First-principles data

HSE06 predicts that SrMgAl$_{4}$ (space group P6/mmm, hexagonal) (-1% uniaxial strain along [11-20]) (remark: without LO-TO splitting) has a highest zone-center phonon frequency of 346 cm⁻¹.

r2SCAN predicts that Mg$_{2}$AgIn$_{3}$ (space group Pmm2, orthorhombic) has a plasma frequency of 7.85 eV, a rms Fermi velocity of 12.0 ×10⁵ m/s, a resistivity times mean free path of 10.1 ×10⁻¹⁶ Ω m², a lowest plasma frequency of 7.08 eV, a highest plasma frequency of 8.69 eV and a resistivity times mean free path along best axis of 8.50 ×10⁻¹⁶ Ω m².

r2SCAN gives FeRh6Pt2 (space group P42/mnm) a formation energy of -0.08 eV per atom.

r2SCAN+rVV10 gives In$_{2}$TaF$_{8}$ (space group P$\bar{1}$, triclinic) a shear modulus of 10.2 GPa, a Young's modulus of 27.3 GPa, a Poisson ratio of 0.34, a density of 5.41 g/cm³, a hydrostatic bulk modulus of 25.8 GPa and a universal anisotropy index of 6.5.

r2SCAN+rVV10 with HSE06 band edges predicts that a hexagonal MoS$_{2}$(0001)/hexagonal WS$_{2}$(0001) stack has a valence offset (film less substrate) of -0.232 eV and a conduction offset (film less substrate) of -0.290 eV.

r2SCAN gives Ga$_{2}$AlBP$_{4}$ (space group R3m, rhombohedral) (-1.5% biaxial strain in the (11-20) plane) a lowest optical phonon at the zone centre (negative if imaginary) of 71.89 cm⁻¹.

r2SCAN gives the 99Ru Mössbauer spectrum of Sr$_{10}$MgRu$_{4}$O$_{20}$ (space group I4/m, tetragonal) an isomer shift against Ru metal (Ru) of -0.09 mm/s, a quadrupole coupling (Ru) of 0.38 mm/s, a field gradient Vzz (Ru) of 4.93 ×10²¹ V/m² and a field gradient's asymmetry (Ru) of 0.66.

r2SCAN gives Ti$_{2}$AlO (space group P6$_{3}$/mmc, hexagonal) a plasma frequency of 2.87 eV, a rms Fermi velocity of 2.61 ×10⁵ m/s, a resistivity times mean free path of 16.8 ×10⁻¹⁶ Ω m², a lowest plasma frequency of 2.19 eV, a highest plasma frequency of 3.15 eV and a resistivity times mean free path along best axis of 13.4 ×10⁻¹⁶ Ω m².

HSE06 predicts that Ca2NiO3Br (space group P4/nmm) has a sizes of the largest moments within atomic spheres (Ni) of 0.91 μB and a sizes of the largest moments within atomic spheres (O) of 0.13 μB.

r2SCAN predicts that SrRhGa$_{4}$ (space group Cmcm, orthorhombic) has a permittivity at 633 nm (ε1) of -13 and a permittivity at 633 nm (ε2) of 20.

r2SCAN predicts that Ti3Se4 (space group P63/m) has a net magnetic moment of 0.01 μB per atom.

r2SCAN predicts that Sr$_{5}$LaAg$_{6}$ (space group Immm, orthorhombic) has a states at the Fermi level per eV per atom of its element (Sr 4d) of 0.88, a states at the Fermi level per eV per atom of its element (La 5d) of 1.43, a states at the Fermi level per eV per atom of its element (La 4f) of 0.17 and a states at the Fermi level per eV per atom of its element (Ag 4d) of 0.042.

HSE06 gives strontium hexagallate (space group P6$_{3}$mc, hexagonal) a least vertical distance from the electrons' band to the next, near its edge, in HSE06, up to 5 eV of 0.27 eV.

HSE06 gives Tl$_{3}$MnSe$_{4}$ (space group I$\bar{4}$3m, cubic) a calculated gap of one spin of 2.44 eV.

r2SCAN+rVV10 shifted to the HSE06 gap gives silver hexachlororhenate(IV) (space group R$\bar{3}$, rhombohedral) a calculated onset above band gap of 0.25 eV, an onset of direct absorption at 10 per μm of 2.98 eV, a direct absorption at 589 nm of 0.00 per μm and an efficiency of an ideal solar cell 0.5 μm thick by direct absorption of 6.9 %.

r2SCAN predicts that scheelite-type lead tungsten oxide (001) (space group I4$_{1}$/a, tetragonal) (on: cation) has an adsorption energy of H2O on a metal or metalloid ion of -0.61 eV.

r2SCAN+rVV10 gives Rb$_{3}$As$_{2}$Br$_{6}$Cl$_{3}$ (space group P$\bar{3}$m1, trigonal) a hole mass (in the ab plane) of 2.3 m_e and a hole mass (along c) of 0.48 m_e.

r2SCAN gives NaBa$_{4}$B$_{3}$N$_{6}$ (space group Im$\bar{3}$m, cubic) an energy above hull of 0.0 meV/atom, a cohesive energy of 5.22 eV/atom and a density of 4.62 g/cm³. When NaBa4B3N6 (Im-3m) is measured, the density is 4.61 g/cm³ (cubic, calculated from X-ray cell).

r2SCAN predicts that Mg5MnSe6 (space group C2/m) has a vibrational free energy (50 K) of 29 meV/atom, a vibrational free energy (100 K) of 26 meV/atom, a vibrational free energy (200 K) of 7 meV/atom, a vibrational free energy (298 K) of -23 meV/atom, a vibrational free energy (600 K) of -159 meV/atom and a vibrational free energy (1000 K) of -398 meV/atom.

r2SCAN+rVV10 gives K$_{3}$AlTe$_{3}$ (space group P2$_{1}$/c, monoclinic) a field gradient Vzz (Al) of 1.27 ×10²¹ V/m², a field gradient's asymmetry (Al) of 0.68, a quadrupole coupling size (Al) of 4.49 MHz and a highest NQR line (Al) of 1.25 MHz.

PBEsol gives Ba$_{3}$SrNb$_{2}$O$_{9}$ (space group P$\bar{3}$m1, trigonal) (+2.4% biaxial strain in the (0001) plane) a volume of 15.7 Å³ per atom. Experimentally, unstrained Ba3SrNb2O9 (P63/mmc) has a volume of 16.33 Å³/atom (diffraction).

r2SCAN predicts that cristobalite-type BPO4 (space group I-4) has a band gap's slope at 300 K of -0.89 meV/K, a band gap's zero point shift of -1042 meV, a band gap's shift at 300 K of -1176 meV, a band gap's change from 0 to 300 K of -134 meV and a mean electronic permittivity of 2.50. When it is measured, the electronic permittivity is 2.7 (tetragonal I-4, single crystal, in the basal plane, 300 K, FTIR reflectivity).

r2SCAN gives Sr$_{4}$AgIn$_{12}$ (space group Im$\bar{3}$m, cubic) a reflectance (450 nm) of 72 %, a reflectance (550 nm) of 74 %, a reflectance (633 nm) of 77 % and a reflectance (650 nm) of 77 %.

r2SCAN+rVV10 gives C$_{16}$H$_{18}$Au$_{2}$Cl$_{2}$S$_{2}$ (space group P2$_{1}$/c, monoclinic) a field gradient Vzz (S) of -17.4 ×10²¹ V/m², a field gradient's asymmetry (S) of 0.56, a quadrupole coupling size (S) of 29.1 MHz, a highest NQR line (S) of 15.3 MHz, a field gradient Vzz (Cl) of 17.8 ×10²¹ V/m² and a field gradient's asymmetry (Cl) of 0.05.

r2SCAN gives CuAl (space group C2/m, monoclinic) an elastic constant (C46) of -6.9 GPa.

HSE06 gives Bi$_{4}$PdO$_{7}$ (space group C2/m, monoclinic) a calculated least direct gap of 1.84 eV, a calculated band gap with spin-orbit coupling of 1.31 eV and a calculated least direct gap with spin-orbit coupling of 1.79 eV.

rev-vdW-DF2 gives BiC2H2TeCl (space group P3) a density of 5.10 g/cm³ and an energy above competing phases of 28 meV/atom.

r2SCAN gives sodium monouranate (space group Pbca, orthorhombic) an electron mass (along b) of 45 m_e.

r2SCAN+rVV10 with HSE06 band edges gives an O-for-I substitution in Nb$_{3}$TeI$_{7}$ (space group P3m1, trigonal) (site 3d at 0.83 0.17 0.74) a zero phonon line (hole capture at charge -1) of 1.00 eV, a relaxation energy (hole capture at charge -1) of 0.23 eV, a mean phonon energy (hole capture at charge -1) of 37 meV, a lower bound on the Huang Rhys factor (hole capture at charge -1) of 6.1, a classical barrier to nonradiative capture (hole capture at charge -1) of 0.66 eV and an emission peak if radiative (hole capture at charge -1) of 0.77 eV.

PBEsol predicts that La$_{4}$SnBi$_{2}$ (space group I$\bar{4}$2d, tetragonal) has a net magnetic moment of 0.00 μB per atom.

r2SCAN+D3(BJ) gives a sheet of AgBrCl (space group Cm) (3 layers) a cleavage energy of 0.29 J/m².

r2SCAN+rVV10 with HSE06 band edges predicts that a cubic LaAlO$_{3}$(110)/cubic Bi$_{4}$Si$_{3}$O$_{12}$(110) stack has a valence offset (film less substrate) of 0.232 eV.